At the r2SCAN+D4 level, Ga3AlPAs3 in P3m1 (+2% biaxial strain in the (0001) plane) shows a volume of 22.6 Å³ per atom.
According to r2SCAN, Ti5In4 in I4/mmm has an electrons per atom (filled shells, Ti 3d) of 2.9, a band centre from the Fermi level (filled shells, Ti 3d) of -1.22 eV, an electrons per atom (filled shells, In 5s) of 1.1, a band centre from the Fermi level (filled shells, In 5s) of -6.02 eV, an electrons per atom (filled shells, In 5p) of 2.4 and a band centre from the Fermi level (filled shells, In 5p) of -3.20 eV.
According to r2SCAN, ZrPd6Ag in P4/mmm has a field gradient Vzz (Zr) of -1.22 ×10²¹ V/m², a field gradient's asymmetry (Zr) of 0.00, a quadrupole coupling size (Zr) of 5.19 MHz, a highest NQR line (Zr) of 1.56 MHz, a field gradient Vzz (Ag) of 0.94 ×10²¹ V/m² and a field gradient's asymmetry (Ag) of 0.00.
At the r2SCAN level, Mn-site Re (Re_Mn) in BaMnRhP2 in I-4m2 (1 in 5) shows a lattice constant a of 3.965 Å, a lattice constant c of 12.35 Å, a mean distance from the doped site to its 4 nearest neighbours of 2.352 Å and a change in volume per atom of 1.235 %.
According to r2SCAN+rVV10 shifted to the HSE06 gap, Fr4HgP2 in R-3m has a computed onset above band gap of 1.09 eV, an onset of direct absorption at 10 per μm of 2.33 eV, a direct absorption at 589 nm of 3.2 per μm and an efficiency of an ideal solar cell 0.5 μm thick by direct absorption of 9.6 %.
According to r2SCAN+rVV10 with HSE06 band edges, Te-site F (F_Te) in GaTeCl in Pnnm (remark: further charges may be stable) has a transition level above valence band (+1/-1) of 1.30 eV and a transition level below conduction band (+1/-1) of 1.72 eV.
At the N12 level, Cd3ZnHgSe3Te2 in Cm shows an energy of mixing from Cd3Zn2Se3Te2 and Cd3Hg2Se3Te2 in the Cm structure of -0.010 meV/atom.
At the r2SCAN level, zinc metaarsenite in P42/mbc (at 300 K) shows a frequency below which heat is carried (50%) of 46 cm-1 and a frequency below which heat is carried (90%) of 273 cm-1.
At the r2SCAN level, Ba9La2Ti12O36 in Cm shows a static dielectric constant of 81.6.
At the HSE06 level, Pt2Mo-type VNi2 in Immm shows a lowest optical phonon at the zone centre (negative if imaginary) of 180.6 cm⁻¹.
According to r2SCAN, Fe2Ge in P-3m1 has a mean Bader charge (Fe) of 0.17 e and a mean Bader charge (Ge) of -0.34 e.
At the HSE06 level, Ba2SrTe2 in P4/mbm shows a computed band gap of 0.00 eV.
At the r2SCAN level, largely disordered Ti3Ni on amorphous HfO2, with 7 O/nm² at the interface (remark: a learned potential made the glass; this method failed its lab check) shows an effective work function of 3.521 eV.
At the r2SCAN+rVV10 level, Sr5Bi3 in P63/mcm shows a bulk modulus of 31 GPa.
At the r2SCAN+rVV10 level, C14H14Cu2I2N4 in P-1 shows a vibrational free energy (50 K) of 199 meV/atom, a vibrational free energy (100 K) of 198 meV/atom, a vibrational free energy (200 K) of 191 meV/atom, a vibrational free energy (298 K) of 181 meV/atom, a vibrational free energy (600 K) of 128 meV/atom and a vibrational free energy (1000 K) of 22 meV/atom.
According to r2SCAN+rVV10, CrTeCl in Pmmn has a bulk modulus of 32 GPa.
According to r2SCAN+rVV10, Fm-3m Ag(110) on C2/c Nb2O5(001), fit 4 has a shortest distance across of 2.25 Å and an interface dipole of -0.874 eV.
At the r2SCAN level, Sc6Mg5Ga in Cmmm shows a states at the Fermi level of 0.92 per eV per atom.
At the r2SCAN + spin-orbit coupling level, electrons in CdGa4Sb4S in R3m (remark: The undoped crystal's own electrons and holes change the coefficient by 10 μV/K or more up to 10¹⁸ per cm³ at 600 K and up to 10¹⁹ at 900 K, and the second set's often at heavier doping and lower temperature too. Those values hang on the gap, and on giving electrons and holes the same relaxation time. r2SCAN usually makes a gap too narrow. HSE06 gives these bands a gap of 0.55 eV) shows a highest power factor over relaxation time (600 K) of 19 ×10¹⁰ W/(m K² s) and a highest power factor over relaxation time (900 K) of 42 ×10¹⁰ W/(m K² s).
Experimentally, PbZrO3 (Pbam) has a volume of 14.25 Å³/atom (300 K, diffraction). At the r2SCAN level, PZO in P21/m shows a volume of 14.0 Å³ per atom.
At the r2SCAN level, Ta4NbRu in P4/mmm shows a states at Fermi level with spin-orbit coupling of 0.71 per eV per atom and a cohesive energy with spin-orbit coupling of 7.30 eV/atom.
At the r2SCAN level, Hf2MoSn in P4/mmm shows an absorption of a small sphere in water (400 to 700 nm) of 9.7 μm²/μm³ and an absorption of a small sphere in water (700 to 1350 nm) of 4.0 μm²/μm³.
According to r2SCAN, CaAuSi in Imm2 has a states at the Fermi level of 0.29 per eV per atom.
At the r2SCAN level, the Li2MgGa4 (10-10) surface in P63/mmc shows a work function of 3.04 eV.